{"compound": "LaGeSi", "space_group": "P63/mmc", "method": "PBEsol", "bulk modulus B_0 [GPa]": 75}
{"compound": "hexagonal V2Ni3Si", "space_group": "P6_3/mmc, hexagonal", "method": "r2SCAN", "bulk modulus B_0 [GPa]": 216}
{"compound": "rhombohedral BiSbSe2S", "space_group": "R3m, rhombohedral", "method": "PET-OMat-S+D3(BJ) (machine-learned potential)", "bulk modulus B_0 [GPa]": 33}
{"compound": "AlB2-type hafnium diboride", "space_group": "P6/mmm, hexagonal", "system": "at 5 GPa", "experimental value": "HfB2 (P6/mmm) at ambient pressure: bulk modulus 222 GPa", "method": "PBEsol", "bulk modulus B_0 [GPa]": 284}
{"compound": "K3NaH4", "space_group": "Pm-3m", "method": "PBEsol", "bulk modulus B_0 [GPa]": 16}
{"compound": "BN", "space_group": "F-43m", "system": "at 10 GPa", "experimental value": "BN (cubic, F-43m) at ambient pressure: bulk modulus 400 GPa", "method": "PET-OMAD-S (machine-learned potential)", "bulk modulus B_0 [GPa]": 404}
{"compound": "zinc-blende ZnO", "system": "-3% [111] uniaxial strain", "experimental value": "unstrained ZnO (wurtzite, P63mc): bulk modulus 142.4 GPa", "method": "PBEsol", "bulk modulus B_0 [GPa]": 153}
{"compound": "trigonal Y3MgTl2", "space_group": "P-3m1, trigonal", "method": "PET-OMAD-S (machine-learned potential)", "bulk modulus B_0 [GPa]": 55}
{"compound": "tetragonal NbRuCo2", "space_group": "P4/mmm, tetragonal", "method": "PBEsol", "bulk modulus B_0 [GPa]": 272}
{"compound": "monoclinic RhAuSnBi3", "space_group": "Cm, monoclinic", "method": "r2SCAN", "bulk modulus B_0 [GPa]": 59}
{"compound": "Ca3NSb", "space_group": "Pm-3m", "system": "+3.6% uniaxial strain along [001]", "method": "PBEsol", "bulk modulus B_0 [GPa]": 56}
{"compound": "tetragonal HgAl2S4", "space_group": "I-4, tetragonal", "method": "PBEsol", "bulk modulus B_0 [GPa]": 41}
{"compound": "zinc-blende beryllium telluride", "system": "at 2 GPa", "experimental value": "BeTe (zinc blende (B3), F-43m) at ambient pressure: bulk modulus 66.8 GPa (powder, 300 K)", "method": "PBEsol", "bulk modulus B_0 [GPa]": 69}
{"compound": "hexagonal Y2CI", "space_group": "P6_3/mmc, hexagonal", "method": "r2SCAN", "bulk modulus B_0 [GPa]": 72}
{"compound": "CrPt3", "space_group": "P63/mmc", "method": "r2SCAN", "bulk modulus B_0 [GPa]": 227}
{"compound": "rhombohedral Mg5Be2B12", "space_group": "R-3m, rhombohedral", "method": "PBE", "bulk modulus B_0 [GPa]": 147}